alpha-alane (AlH3): theory against experiment

### Formation energy
| source | value | notes |
|---|---|---|
| r2SCAN+D4 | -0.079 eV/atom | calculated |
| r2SCAN+D3 | -0.08 eV/atom | calculated |
| rev-vdW-DF2 | -0.058 eV/atom | calculated |
| HSE06 | -0.04 eV/atom | calculated |
| BEEF-vdW | 0.001 eV/atom | calculated |
| PBE+D3 | -0.028 eV/atom | calculated |
| LAK | -0.093 eV/atom | calculated |
| BLYP | -0.12 eV/atom | calculated |
| LDA | -0.182 eV/atom | calculated |
| r2SCAN | -0.068 eV/atom | calculated |
| revPBE | 0.06 eV/atom | calculated |
| PBE | -0.004 eV/atom | calculated |
| PBE0 | -0.047 eV/atom | calculated |
| PBEsol | -0.033 eV/atom | calculated |
| experiment | -11 kJ/mol, or -0.0285 eV/atom | formation enthalpy, 298 K, polymeric solid |
| experiment | -2.75 kcal/mol, or -0.0298 eV/atom | formation enthalpy, hexagonal, 298 K |
| experiment | -12 kJ/mol, or -0.031 eV/atom | formation enthalpy, 298 K, calorimetry |
| experiment | -2.7 kcal/mol, or -0.0293 eV/atom | formation enthalpy, 298 K |

### Heat capacity at 300 K
| source | value | notes |
|---|---|---|
| PBEsol | 40.08 J/(K mol AlH3) | calculated |
| PET-OMAD-S (machine-learned potential) | 41.2 J/(K mol AlH3) | calculated |
| r2SCAN | 38.19 J/(K mol AlH3) | calculated |
| LDA | 39.73 J/(K mol AlH3) | calculated |
| experiment | 40.2 J/(mol K) | heat capacity, 298.15 K, evaluated compilation |
| experiment | 9.61 cal/(mol K) | heat capacity, hexagonal, 298.15 K, calorimetry |

### Lattice constant c
| source | value | notes |
|---|---|---|
| PBE | 11.84 Å | calculated |
| B3LYP | 11.75 Å | calculated |
| PBE0 | 11.75 Å | calculated |
| LDA | 11.69 Å | calculated |
| PBE+D3 | 11.74 Å | calculated |
| HSEsol | 11.7 Å | calculated |
| r2SCAN | 11.75 Å | calculated |
| HSE06 | 11.73 Å | calculated |
| r2SCAN+D4 | 11.74 Å | calculated |
| vdW-DF2 | 11.85 Å | calculated |
| SCAN | 11.73 Å | calculated |
| PBEsol | 11.77 Å | calculated |
| optB88-vdW | 11.82 Å | calculated |
| vdW-DF3-opt2 | 11.82 Å | calculated |
| experiment | 11.804 Å | powder |
| experiment | 11.81 Å | hexagonal |